Calculations on Bi2Ga4O9 [Pbam] with revPBE yield an a of 8.148 Å, a b lattice parameter of 8.540 Å and a cell parameter along the c axis of 6.043 Å. In experiments on it, a = 7.93, b = 8.31, c = 5.92 Å (diffraction, on the paper's own axes).
With LDA, we obtain for As1 I1 Te1 [P3m1] an electron effective mass of 0.57 m₀.
With r2SCAN, we obtain for La2Zn2SbAsO2 [P4mm] (at 600 K) an intragranular κ_lat along the a axis (grain size 100 nm) of 2.2 W m-1 K-1, a lattice thermal conductivity along the b axis within a single 100 nm grain of 2.2 W m-1 K-1 and a grain-interior phonon thermal conductivity parallel to c at 100 nm grain size of 0.74 W m-1 K-1.
With r2SCAN, we obtain for Y2FeCuC (yttrium iron copper carbide) [P4/mmm] an ε2^inter(3 eV) of 11 and an ε2^inter(5 eV) of 5.5.
With HSE06, we obtain for Rb2Y2USe6 [C2/m] a calculated smallest direct gap of 2.71 eV.
Calculations on VS2 (vanadium sulfide) [Pa-3] (spins up-up-down-down) with TASK yield a highest spin moment of any atom of 2.379 μ_B.
With r2SCAN, we obtain for intermetallic Zr6PdGa [Pm-3] a stiffness matrix element C11 of 186 GPa, a stiffness matrix element C12 of 69.3 GPa and a stiffness matrix element C44 of 32.4 GPa.
Calculations on defect pyrochlore RbFe2F6 with r2SCAN+U yield an average frequency weighted by the Rb partial VDOS of 63 1/cm, an average frequency weighted by the Fe partial VDOS of 245 1/cm and an average frequency weighted by the F partial VDOS of 277 1/cm.